Formula	Symmetry	Case	measured	Method	Volume [Å³ per atom]
Be3Fe4Si3O12Se	#3	-	Be3Fe4Si3O12Se (P-43n): volume 12.36 Å³/atom (diffraction)	r2SCAN+U	12.3
GaBrI2	C2/m	at 1.5 GPa	-	PET-OMAD-S+D3(BJ) (machine-learned potential)	32.5
ordered Sr0.5Ca0.5Ag3	#25	-	-	DFT-r2SCAN	22.7
ScTc4Ge2	#136	-	-	DFT-r2SCAN	15.8
Ba4AgAuO6	#63	at 10 GPa	Ba4AgAuO6 (Cmcm) at ambient pressure: volume 18.22 Å³/atom (diffraction)	PET-OMAD-S (machine-learned potential)	16.1
Nb6GaPt	#200	-	-	DFT-PBEsol	16.8
HfTa2B6	#191	-	-	DFT-r2SCAN	9.3
Li2ErTmS4	#10	-	-	DFT-r2SCAN	19.8
Ti2ZnGa3	#65	-	-	HISS	15.1
Cd2Hg3S3Se2	Imm2	+1.2% biaxial strain in the (001) plane	-	DFT-r2SCAN	27.3
Hf2CdC	#63	-	-	DFT-PBEsol	16.6
monoclinic CuO	C2/c	-	volume 10.13 Å³/atom (diffraction)	revPBE	11.5
geikielite (MgTiO3)	R-3	+3% biaxial strain in the (11-20) plane	unstrained MgTiO3 (R-3): volume 10.26 Å³/atom (diffraction)	DFT (LDA)	10.4
LaIr3Ge2	#191	-	-	DFT-r2SCAN	17.7
SrBe13	#226	-	-	DFT-r2SCAN	10.1
Al2PSb	P3m1	-3% uniaxial strain along [11-20]	-	DFT-PBEsol	24.2
ScInTe3	#36	-	-	r2SCANh	34.3
In6AlN7	#139	-	-	DFT-PBEsol	12.1
CsCa2TaO5	#71	-	-	CAM-B3LYP	15.1
EuC2	#139	-	EuC2 (C2/c): volume 18.70 Å³/atom (298 K, diffraction)	DFT-r2SCAN	16.7
Nb2C	Pnnm	-	-	MS1	13.9
Ba4In2Am2O11	#38	-	-	DFT-r2SCAN	16.8
CeNiTl	#189	-	-	DFT-PBEsol	20.5
Y2Ir2Co	#71	-	-	PET-OMat-S (machine-learned potential)	19.5